First-principles data

formula & symmetry & case & functional & remark & calculated bandgap energy [eV] & experiment \\
\hline
Tl2USe2S2 & No. 71 & - & HSE06 & - & 0.6 & - \\
Cs3LaNd2Se6 & C2/m & - & HSE06 & 4f levels left out & 2.7 & - \\
ordered Bi2Te1.5S1.5 & No. 160 & - & GW (G₀W₀@r2SCAN) & - & 0.8 & Bi2Te1.5S1.5 (alloy, R-3m): band gap 0.2 eV (ARPES at 10-80 K) \\
minrecordite CaZn(CO3)2 & - & - & GW (G₀W₀@r2SCAN) & - & 7.5 & - \\
Y6Se3S2 & C2/m & - & HSE06 & - & 0.0 & - \\
BaSr2ZrAl2O9 & No. 164 & - & MS-B86bl & - & 0.0 & - \\
Zr2InN & No. 166 & - & HSE06 & - & 0.0 & - \\
SrCuZn2Ga & Imm2 & - & HSE06 & - & 0.0 & - \\
ordered In0.75Ga0.25As0.25Sb0.75 & No. 160 & -0.8% (10-10) biaxial strain & HSE06 & - & 0.0 & - \\
AgMg26Se26At & R3m & - & HSEsol & - & 2.8 & - \\
RhBO3 & No. 167 & - & HSE06 & - & 3.2 & - \\
Ba3CuRu2O9 & No. 11 & - & HSE06 & - & 2.7 & - \\
La(OH)2F & No. 11 & - & HSE06 & - & 6.3 & - \\
Pt2Cu5Ni & I4/mmm & -2% biaxial strain in the (100) plane & HSE06 & - & 0.0 & - \\
Mg4AgZn2 & No. 166 & - & r2SCAN & - & 0.0 & - \\
ordered Hf0.25Zr0.75NbN & No. 107 & - & PBEsol & - & 0.0 & - \\